KCmTe4 in P4/nbm, #125 was studied in HSE06, where its calculated least direct gap equals 0.97 eV and its calculated band gap with spin-orbit coupling equals 0.71 eV.

Within r2SCAN+rVV10, CaAuBi2 in I4/mmm, #139 is found to have a states at the Fermi level of 0.47 per eV per atom.

Within r2SCAN0, CsKNaSb in P-3m1, #164 is found to have a calculated band gap of 1.85 eV.

Within BEEF-vdW, a La substitutional on Ca (La_Ca) in Ca2RuIr3Si4 in P-4m2, #115 (1 in every 8 substituted) is found to have a density of states within about 0.4 eV of the Fermi level of 0.460 states/eV per atom.

LiLuCu2F8 in I422, #97 was studied in r2SCAN, where its volume equals 11.4 Å³ per atom.

Within r2SCAN+rVV10 with HSE06 band edges, In vacancy in monoclinic InSe in C2/m (remark: further charges may be stable) is found to have a zero phonon line (electron capture at charge -1) of 0.95 eV, a relaxation energy (electron capture at charge -1) of 0.62 eV, a mean phonon energy (electron capture at charge -1) of 15 meV, a lower bound on the Huang Rhys factor (electron capture at charge -1) of 41.3 and a classical barrier to nonradiative capture (electron capture at charge -1) of 0.04 eV.

Within r2SCAN+SOC, the (110) surface of Mg5AgIn4 in P4/mmm (4.6 Å film) is found to have a density of states within about 0.2 eV of the Fermi level of 0.426 states/eV per atom.

Within LDA, CdIn2S4 in I-42m, #121 (lattice fixed to that of CdIn2Se4) is found to have a calculated band gap of 0.94 eV. Experimentally, unstrained CdIn2S4 (Fd-3m) has a band gap of 2.35 eV (single crystal, room-temperature optical absorption).